DFT results

monoclinic InCrF4 (C2/m, no. 12) by r²SCAN+U+rVV10 shifted to the HSE06 gap → refractive index n (λ → ∞) 1.86, high-frequency dielectric constant ε∞ 3.45, refractive index n (λ = 589 nm) 1.97, birefringence Δn at long wavelengths 0.263, 589 nm birefringence 0.381, threshold energy for direct absorption of 1 per micrometer 2.47 eV
Mg2SiO4 (Fd-3m), -3% uniaxial strain along [111] by GAM → cell volume per atom 9 Å³ per atom [measured: unstrained Mg2SiO4 (Fd-3m): volume 9.36 Å³/atom (diffraction)]
rhombohedral BiSb3 (R-3m, no. 166) by r²SCAN+rVV10 → ρλ product along the least favorable axis 133 ×10⁻¹⁶ Ω m²
monoclinic ordered NaInSe0.5Te1.5 (C2, no. 5) by PBEsol (remark: doubtful) → average ε∞ 6.267, n∞ (orientational average) 2.503
(0001) rhombohedral Hf4GeSe9 surface (R-3m, no. 166) by r²SCAN+rVV10 → surface ionization potential (IP) 5.8 eV
orthorhombic Ca4CuAu3 (Pmm2, no. 25) by r2SCAN → computed band gap with SOC 0.00 eV
monoclinic C4H21NO6 (P21/m, no. 11) by r²SCAN+rVV10 → shortest H–O distance 0.98 Å, shortest H–N distance 1.02 Å, shortest C–H distance 1.09 Å
tetragonal Fe2Co2Al3Si (P4/mmm, no. 123), ordered P4/mmm structure with 17% unlike-atom pairs by PBEsol+DMFT → computed band gap 0.0 eV